- Cu₃Si (#47): PBEsol lattice constant a 2.609 Å, lattice constant b 3.595 Å, lattice constant c 4.979 Å, density 7.778 g/cm³, mean distance to the nearest neighbour 2.487 Å
- hexagonal FeGe (P6/mmm): optB88-vdW lattice constant a 4.961 Å, lattice constant c 4.047 Å; vs lab value: a = 4.983, c = 4.049 Å (B35 (CoSn-type) kagome, above CDW transition, single crystal, 150 K, synchrotron single-crystal XRD)
- Hf₂Ge (#140): r2SCAN lattice constant a 6.595 Å, lattice constant c 5.268 Å, density 12.46 g/cm³, mean distance to the nearest neighbour 2.758 Å, mean distance from Ge to its 10 nearest neighbours 2.783 Å; vs lab value: a = 6.595 Å (polycrystal, powder X-ray diffraction)
- AgKF₆ (#166), pressure: 1.5 GPa: r2SCAN lattice constant a 7.436 Å, lattice constant c 7.036 Å, density 3.858 g/cm³, mean distance to the nearest neighbour 2.000 Å